Electron affinity
- Ce: 0.60 eV
- Os: 1.08 eV